DFT results

| Formula | Symmetry | Theory | Volume [Å3/atom] | observed |
|---|---|---|---|---|
| caesium perrhenate | #62 | r2SCAN | 20.6 | - |
| silicon ditelluride | #21 | r2SCAN+rVV10 | 34.4 | - |
| CsAgBr₂ | #63 | r2SCAN | 34.4 | volume 33.86 Å³/atom (diffraction) |
| pre-perovskite PbTiO3 | I4/m | r2SCAN+rVV10 | 14.4 | volume 14.65 Å³/atom (293 K, diffraction) |
| NaCaGa4As4 | P-3m1 | r2SCAN | 22.9 | - |
| rhombohedral barium metatitanate | #160 | r2SCAN+rVV10 | 12.8 | volume 12.84 Å³/atom (diffraction) |
| Ge₂MoCl₇ | #143 | r2SCAN+D4 | 28.8 | - |
| Sr3Ca3Cd2 | P4/mmm | r2SCAN | 39.8 | - |
| Sc₂NbC₂ | #164 | r2SCAN | 14.6 | - |
| Si₂As₂O | #36 | PBEsol | 19.8 | - |
| Ca4IBr7 | Cm | PET-OMat-S (machine-learned potential) | 35.5 | - |
| ThCuTl | #186 | r2SCAN | 23.8 | - |